Calculated properties

According to r2SCAN meta-GGA, Ti4V2Mo (R-3m, No. 166) has a quadrupole coupling size (Mo) of 4.31 MHz and a highest NQR line (Mo) of 1.29 MHz.

When Sc2O3 (cubic, Ia-3) is measured, the thermal conductivity is 18 W/(m K). According to r2SCAN meta-GGA, monoclinic Sc2O3 (300 K) has a lattice thermal conductivity of 6.1 W/(m K), an isotopically pure lattice thermal conductivity of 6.1 W/(m K), a lattice thermal conductivity in 100 nm grains of 4.8 W/(m K), a lattice thermal diffusivity of 2.2 mm²/s, an isochoric heat capacity of 2.84 MJ/(m³ K) and a heat capacity weighted anharmonic linewidth percent of frequency of 2.7.

Experiment gives unstrained Li2CN2 (I4/mmm) a volume of 11.78 Å³/atom (diffraction). According to optB88-vdW, Li2CN2 (I4/mmm, No. 139) (+0.5% (001) biaxial strain) has a volume of 11.9 Å³ per atom.

At the r2SCAN meta-GGA level, MgB2C2(1 1 1) surface (Cmce, No. 64) (outermost layer B, subsurface C, B, C and BC) shows a surface energy of 1.94 J/m².

According to r2SCAN+rVV10 with HSE06 band edges, Co replacing Cd in ordered Hg0.5Cd0.5S (Pna2_1, No. 33) (at the allowed chemical potentials that minimize its formation energy) has a formation energy with Fermi level in mid gap of 0.25 eV.

At the HSE06 hybrid DFT level, NaYO2 (C2/c, No. 15) shows an electronic permittivity of 3.28, a refractive index of 1.81, a birefringence of 0.083, a reflectance below the gap of 0.083 and an electronic polarisability of 5.60 Å³ per formula unit.

According to PET-OMat-S (machine-learned potential), CoIrAl (F-43m) has a shear modulus (Hill average) of 28.79 GPa, a Young's modulus (Hill average) of 81.21 GPa, an elastic constant C11 of 181.0 GPa, an elastic constant C12 of 136.5 GPa, an elastic constant C44 of 34.17 GPa and a Poisson's ratio (Hill average) of 0.411.

At the r2SCAN+rVV10 level, NaPb2LaS4 (I4/mmm, No. 139) shows an isochoric specific heat at 298 K of 0.271 J/(g K).

At the HSE06 hybrid DFT level, LaZnBiO (P4/nmm, No. 129) shows a computed band gap of 0.56 eV.

According to r2SCAN meta-GGA, Cu7Ag (C2/m) has a nearest neighbours (Cu–Cu) of 2.48 Å and a nearest neighbours (Cu–Ag) of 2.60 Å.

At the r2SCAN meta-GGA level, LaYCo8B2 (P6/mmm) shows a nearest neighbours (Co–B) of 2.04 Å, a nearest neighbours (Co–Co) of 2.45 Å, a nearest neighbours (Y–Co) of 2.91 Å and a nearest neighbours (La–Co) of 2.92 Å.

According to r2SCAN meta-GGA, Sc5Se6 (C2/m, No. 12) has an interband ε2 (3 eV) of 3.9 and an interband ε2 (5 eV) of 8.1.

According to r2SCAN+rVV10, C6H14ClGdN10O7 (P-1, No. 2) has an elastic constant (C45) of 5.4 GPa, an elastic constant (C46) of -0.2 GPa and an elastic constant (C56) of -1.2 GPa.

According to r2SCAN meta-GGA, Nd3Pd6Sb5(0 1 0) surface (Pmmn, No. 59) has a surface energy of 1.00 J/m².

At the r2SCAN meta-GGA level, U2Co3Si5 (Ibam, No. 72) shows a mean Bader charge (U) of 1.52 e, a mean Bader charge (Co) of -0.77 e and a mean Bader charge (Si) of -0.15 e.

According to r2SCAN meta-GGA, BaPd2In2 (I4/mmm, No. 139) has a mean Bader basin volume (Ba) of 26.9 Å³, a mean Bader basin volume (Pd) of 24.6 Å³ and a mean Bader basin volume (In) of 23.9 Å³.